First-principles data

At the r2SCAN level, scheelite-type HfSiO4 in I41/a shows a formation energy relative to the convex hull of 71 meV per atom, a cohesive energy of 7.11 eV/atom, a calculated density of 7.71 g/cc and a formation energy with SOC of -3.377 eV/atom. In the lab, it shows a density of 7.76 g/cm³ (scheelite type). In the lab, HfSiO4 (I41/amd) shows a formation enthalpy of -2050 kJ/mol (powder, 298 K, drop solution calorimetry).
At the r²SCAN with spin–orbit coupling level, holes in zircon thorium germanate shows a Seebeck coefficient S at T = 600 K and doping concentration 1e+18 cm⁻³ of 797 uV/K, a Seebeck coefficient S at T = 600 K and doping concentration 1e+19 cm⁻³ of 599 uV/K, a Seebeck coefficient S at T = 600 K and doping concentration 1e+20 cm⁻³ of 400 uV/K and a Seebeck coefficient S at T = 600 K and doping concentration 1e+21 cm⁻³ of 202 uV/K.
According to r²SCAN+rVV10, YMnTe$_3$ in P2$_1$/m has a bulk modulus of 52 GPa.
At the r2SCAN level, La3CuZn3 in Imm2 shows a stiffness coefficient c$_{11}$ of 55.1 GPa, a stiffness coefficient c$_{12}$ of 29.4 GPa, a stiffness coefficient c$_{13}$ of 34.9 GPa, a stiffness coefficient c$_{22}$ of 87.3 GPa, a stiffness coefficient c$_{23}$ of 36.0 GPa and a stiffness coefficient c$_{33}$ of 76.9 GPa.
According to r2SCAN, crystalline Zr$_3$TiC$_4$/HfO$_2$, with 7 O/nm² at the interface (remark: a learned potential made the glass) has a vacuum WF of the gate electrode with the dielectric removed of 4.888 eV.
At the r2SCAN level, the Sr$_2$Fe$_3$O$_3$Se$_2$(100) surface in Pbam (O termination above Fe and SrSe, from the bulk band edges) shows a surface EA of 2.94 eV.
At the r2SCAN level, Sc2Zn3Al3 in Amm2 shows a DOS at the Fermi level of 0.39 per eV per atom.
At the PET-OMAD-S+D3(BJ) (machine-learned potential) level, Mo3S3Se2Te in P3m1 (+1.6% uniaxial strain along [1-100], other dimensions held) shows a min. optical phonon freq. at Γ (imag. as negative) of 27.77 cm⁻¹.
According to r²SCAN+rVV10, C$_{14}$H$_{30}$CuN$_8$O$_2$S$_2$ in P$\bar{1}$ has an average Bader charge of Cu of 0.99 e, an average Bader charge of C of 0.49 e, an average Bader charge of O of -1.20 e, an average Bader charge of N of -1.18 e, an average Bader charge of H of 0.13 e and an average Bader charge of S of 0.08 e.
According to r2SCAN, the cubic vanadium nitride(100) surface has an electron work function of 3.68 eV. Experiment gives VN (Fm-3m) a work function of 2.75 eV (thermionic emission).
At the MS2 level, lithium aluminate in P6$_3$/mmc shows an electron effective mass of 0.47 m_0.
At the r2SCAN level, BaAl$_4$S$_7$ in Pmn2$_1$ shows a main component V$_{zz}$ of the EFG tensor at Ba of 3.96 ×10²¹ V/m², an asymmetry parameter η of the Ba EFG tensor of 0.23, a Ba NQCC (absolute value) of 22.6 MHz and a position of the highest-frequency peak in the barium NQR spectrum of 11.4 MHz.
According to r2SCAN, vanadium dioxide in C2/m has a mean atomic volume of 10.3 Å3/atom. As measured, VO2 (P21/c) has a volume of 9.79 Å³/atom (diffraction).
At the DD-RSH-CAM level, interstitial hydrogen in ordered Mg$_{0.5}$Cd$_{0.5}$O in R3m shows a (+/0) CTL above the VBM of 3.40 eV and a (+/0) CTL below the CBM of 0.06 eV.
According to r2SCAN, Y$_{12}$Fe$_2$In$_3$ in I4/mmm has a bulk modulus of 50 GPa.
At the PBEsol level, Bi$_2$I$_4$O$_{13}$ in P2$_1$2$_1$2$_1$ shows a mean atomic volume of 15.4 Å3/atom. In the lab, it shows a volume of 15.62 Å³/atom (163 K, diffraction).